As measured, MgAl2O4 (Fd-3m) has a volume of 9.45 Å³/atom (diffraction). magnesium aluminate (MgAl2O4) in R-3, #148 was studied in r2SCAN, at 300 K with vibrations, where its mean atomic volume at room temperature (r²SCAN, lattice vibrations included) equals 12.21 Å³ per atom.